Simulation summary

Formula; Symmetry; Method; Isotropic shear modulus [GPa]; Isotropic Young's modulus [GPa]; Isotropic Poisson's ratio; Elastic constant C11 [GPa]; Elastic constant C12 [GPa]; Elastic constant C13 [GPa]; experiment
L12 LiAl3; -; r²SCAN; 50.1; 121; 0.211; 147; 31.5; 31.5; -
rock-salt EuS; -; r2SCANh; 38.9; 93.4; 0.201; 131; 12.4; 12.4; C11 130 GPa (ultrasonic velocity), C12 11 GPa (cubic, 77 K)
LiCrGe2O6 pyroxene; -; vdW-DF2; 53.3; 134; 0.259; 176; 73.0; 60.6; -
Bi12SiO20; I23; LAK; 28.4; 73.4; 0.294; 120; 29.3; 29.3; shear modulus 33 GPa, Young's modulus 84 GPa, Poisson's ratio 0.28, C11 129.8 GPa (cubic, single crystal, 298 K), C12 29.7 GPa (cubic, single crystal, 298 K)